Ag2In8Ga [C2/m] by r2SCAN meta-GGA -> C46 2.2 GPa
PbO [Aem2] by r2SCAN+rVV10 -> Vzz at the Pb nucleus -45.1 ×10²¹ V/m², EFG asymmetry parameter η at the Pb site 0.18, Vzz at the O nucleus 2.15 ×10²¹ V/m², EFG asymmetry parameter η at the O site 0.16, modulus of the oxygen nuclear quadrupole coupling e²Qq/h 1.33 MHz, highest pure quadrupole resonance frequency of oxygen 0.398 MHz
Sc6GeP2S3 [C2/m] by r2SCAN meta-GGA -> Bader partial charge averaged over Sc sites 1.67 e, Bader partial charge averaged over Ge sites -1.82 e, Bader partial charge averaged over P sites -1.85 e, Bader partial charge averaged over S sites -1.50 e
Mo2MgCuBa2F14 [C2/c] by r2SCAN+U -> computed minimum direct band gap 1.34 eV
Ag2VO6As [P-1], neutral vacant Ag site (Va_Ag), under Ag-rich conditions, 2i site with fractional coordinates 0.11, 0.39, 0.21 by r2SCAN meta-GGA -> ΔEf without atomic relaxation 1.50 eV, net moment change 0.9 μ_B
AlCuCoZr [F-43m] by r2SCAN meta-GGA -> number of electrons in occupied 4d states per Zr atom 3.4, DOS-weighted average of E − EF over occupied Zr 4d states -2.64 eV, number of electrons in occupied 3d states per Co atom 7.8, DOS-weighted average of E − EF over occupied Co 3d states -2.27 eV, number of electrons in occupied 3d states per Cu atom 9.6, DOS-weighted average of E − EF over occupied Cu 3d states -3.74 eV
P6/mmm YCu5(10-10) on P42/mnm SnO2(101), fit 2 by r2SCAN+rVV10 with HSE06 band edges (remark: this method failed a lab check: a barrier's change between two metals on one substrate) -> n-SBH -0.506 eV, p-SBH 3.36 eV
RhNiO2 [Pmmm] by r2SCAN+U -> Vzz at the O nucleus -1.77 ×10²¹ V/m², EFG asymmetry parameter η at the O site 0.43, modulus of the oxygen nuclear quadrupole coupling e²Qq/h 1.10 MHz, highest pure quadrupole resonance frequency of oxygen 0.318 MHz
K2NiF4-type MgRb2F4 [I4/mmm], +3% uniaxial strain parallel to [100] by DFT-LDA -> elastic strain energy 3.590 meV/atom, uniaxial stress (tension positive) 2.488 GPa
Ga3Zn4AuCa2 [P-4m2] by r2SCAN meta-GGA -> interband contribution to ε2 at 0.5 eV 85, interband contribution to ε2 at 0.75 eV 39, interband contribution to ε2 at 1 eV 29, interband contribution to ε2 at 1.25 eV 18, interband contribution to ε2 at 1.5 eV 14, interband contribution to ε2 at 2 eV 15
antiperovskite Sr3SbN [Pm-3m], electrons by r2SCAN + spin-orbit coupling (remark: The undoped crystal's own electrons and holes change the coefficient by 10 μV/K or more up to 10¹⁸ per cm³ at 600 K and up to 10¹⁹ at 900 K, and the second set's often at heavier doping and lower temperature too. Those values hang on the gap, and on giving electrons and holes the same relaxation time. r2SCAN usually makes a gap too narrow. HSE06 gives these bands a gap of 0.86 eV) -> Seebeck coefficient at 300 K and a carrier concentration of 1e+18 cm⁻³ -401 μV K⁻¹, Seebeck coefficient at 300 K and a carrier concentration of 1e+19 cm⁻³ -212 μV K⁻¹, Seebeck coefficient at 300 K and a carrier concentration of 1e+20 cm⁻³ -73 μV K⁻¹
GaZr2N [R3m], neutral vacant Ga site (Vac_Ga), 28-atom cell, μi = μi(pure element) by DFT (PBEsol) -> energy of formation 2.94 eV
TiK3OF5 [Cm] by r2SCAN meta-GGA -> r2SCAN band gap before spin-orbit correction 4.73 eV
melt-quenched amorphous In26.7Ge6.6Al5.4O61.3 by r2SCAN with HSE06's shift (remark: a learned potential made the glass) -> n (λ = 633 nm) 1.998
RuMo2B2 [P4/mbm] by DFT-LDA -> magnetic moment per atom 0.00 Bohr magnetons per atom
Ga4BaSe7 [Pc], structure from r2SCAN with the rVV10 vdW correction by DD-r2SCANH with spin-orbit coupling -> computed band-gap energy 2.93 eV; vs expt.: band gap 2.73 eV